DFT results

We ran DFT (r2SCAN) on ScHfB4 in P6/mmm and found that its net magnetization is 0.00 μ_B/atom.
We ran r2SCAN, of the electrons alone, at long wavelengths on ZrGeTe4 in Cmc21 and found that its refractive index (RI) is 3.670 and its birefringence is 0.785.
We ran r2SCAN+rVV10 on BaSr2Pt3 in P-62m and found that its E_f is -0.84 eV/atom.
We ran revPBE+D3(BJ) on RbO3F in R3m and found that its lowest zone-center optical phonon frequency (negative if imaginary) is -149.8 1/cm.
We ran r2SCAN+D4, averaged at 300 K on Zn2Si2As3P in Fmm2 and found that its mean hole effective mass m_h* is 0.29 mₑ.
In experiments on unstrained BP (F-43m), the bulk modulus is 172 GPa. When zinc blende boron monophosphide in F-43m (uniaxially strained by -2.4% along [111]) is calculated with DFT (PBEsol), the B_0 is 182 GPa.
We ran r2SCAN+rVV10 on magnesium carbodiimide (MgCN2) in R-3m and found that its net magnetization is 0.00 μ_B/atom.
In the lab, AgScSe2 (orthorhombic, AgErSe2 type, P212121) shows a density of 5.33 g/cm³ (X-ray density). When AgScSe2 in R3m is calculated with r2SCAN+rVV10, the ρ is 5.51 g/cm³ and the cohesive energy E_c is 4.46 eV/atom.
We ran DFT (r2SCAN) on Pd2Sb2S5 in P-3m1 and found that its flat-surface solar absorptance is 46 %, its localized surface plasmon resonance quality factor −ε_1/ε_2 at 633 nm is 0.00, its reflectivity at 633 nm is 40 %, its light transmittance τ_v of a layer of thickness 10 nm under daylight illumination is 28 %, its polarization contrast in reflectance at 633 nm is 14 points and its average interband ε_2 from 800 to 2500 nm is 33.2.
When K2Mn2(SeO3)3 in R3m is calculated with r2SCAN+U, the maximum local magnetic moment is 4.21 μ_B, the μ_0M is 0.00 T and the ferromagnetic stabilization energy relative to the lowest competing magnetic order is -11 meV per magnetic atom.
In the lab, AuIn2 (Fm-3m) at ambient pressure shows a band gap of 0 eV (a metal, no gap). When AuIn2 in Fm-3m (at 4 GPa) is calculated with DFT (PBEsol), the theoretical band gap E_g is 0.00 eV.
When SrAg4Cd2 in I4/mmm is calculated with DFT (r2SCAN), the ρ is 8.27 g/cm³, the decomposition energy (negative if stable) is -11 meV/atom and the N(E_F) is 0.34 per eV per atom.